Computed values

Ni3Al (I4/mmm) / DFT-r2SCAN / volume 11.0 Å³/atom
AgCo4WNb2 (Pmmm, orthorhombic) / DFT-r2SCAN / volume 13.4 Å³/atom
Ir4Si3As (Cmc21, orthorhombic) / DFT-r2SCAN / volume 14.7 Å³/atom
AlGaAsP (R3m, rhombohedral) / DFT-HSE06 / volume 21.7 Å³/atom
SnPb3Dy12B4 (Im-3m, cubic) / DFT-r2SCAN / volume 25.2 Å³/atom
Ga5C (P2/m, monoclinic) / DFT-r2SCAN / volume 18.8 Å³/atom
Al2CdSiO6 (C2/c, monoclinic) / DFT-r2SCAN / volume 11.6 Å³/atom
Al6P5As (C222), +1.6% uniaxial strain along [010] / PET-MAD-S 1.6 (machine-learned potential) / volume 21.0 Å³/atom
SnZnNa2Se4 (I-42m, tetragonal) / DFT-HSE06 / volume 24.5 Å³/atom
AgTlSe2 (R-3m), +2.4% biaxial strain in the (11-20) plane / mBEEF / volume 24.0 Å³/atom; vs experiment: unstrained AgTlSe2 (P-31m): volume 28.01 Å³/atom (diffraction)
tribarium silicate (I4/mcm, tetragonal) / DFT-r2SCAN / volume 16.7 Å³/atom; vs experiment: volume 16.62 Å³/atom (diffraction)
NbZrTi2O8 (P422) / DFT-r2SCAN / volume 10.4 Å³/atom
ordered Si0.3Ge0.7 (I-4m2, tetragonal), under uniaxial strain of +2.4% in the [100] direction / DFT-HSE06 / volume 22.3 Å³/atom
BaSnP (P4/nmm) / r2SCAN+rVV10 / volume 32.1 Å³/atom
BiZrTaO6 (P-31c) / DFT-r2SCAN / volume 13.8 Å³/atom
Pt6MoNb (P-6m2, hexagonal) / PET-OMat-S (machine-learned potential) / volume 15.7 Å³/atom
La2SeS2 (Immm) / r2SCAN+rVV10 / volume 33.0 Å³/atom
Zr2CN (P4/mmm, tetragonal) / DFT-r2SCAN / volume 12.6 Å³/atom
In3GaAs2Sb2 (Amm2) / DFT-r2SCAN / volume 30.3 Å³/atom
ZnY5 (P4/mmm, tetragonal) / DFT-r2SCAN / volume 29.9 Å³/atom
AuPdCaBa (R3m, rhombohedral) / DFT-r2SCAN / volume 29.0 Å³/atom
SnIn3 (I4/mmm, tetragonal) / optB88-vdW / volume 28.7 Å³/atom
TaNbSi2As2 (P4mm) / DFT-r2SCAN / volume 16.1 Å³/atom
UPuCl6 (R-3) / r2SCAN+U / volume 31.4 Å³/atom
NiAu3Zn (Cmcm) / DFT-r2SCAN / volume 15.2 Å³/atom
SnLaTe3 (C2/m, monoclinic) / r2SCAN+rVV10 / volume 35.5 Å³/atom
Cs3KPo2O6 (P-3m1) / r2SCAN+rVV10 / volume 24.8 Å³/atom
Ti0.367Hg0.633Se (P1, triclinic), random-alloy phase / r2SCAN+rVV10 (remark: The cell didn't keep the structure that is given, since its atoms moved up to 3.6 Å from their sites and it was strained by 6%, so its values are those of a distorted form) / volume 26.3 Å³/atom
CoRhMnSi (F-43m, cubic) / OFR2 / volume 12.0 Å³/atom
K3LiPb4 (Cmcm) / DFT-r2SCAN / volume 36.6 Å³/atom
Cr4MnCuS8 (F-43m, cubic) / DFT-r2SCAN / volume 17.7 Å³/atom
NiLaF5 (C2/c, monoclinic) / r2SCAN+U / volume 16.0 Å³/atom